Y₃Mn₂C₆ (P6₃/m) | r2SCAN | volume 12.9 Å³ per atom
TlSe-type thallium indium diselenide | r2SCAN+D3 | volume 28.0 Å³ per atom; vs expt.: volume 27.77 Å³/atom (diffraction)
plattnerite (lead dioxide), -1.5% uniaxial deformation along [100] | PBEsol | volume 14.1 Å³ per atom; vs expt.: unstrained PbO2 (P42/mnm): volume 13.87 Å³/atom (diffraction)
LaMg₄Zn₂ (Cmmm) | r2SCAN | volume 22.7 Å³ per atom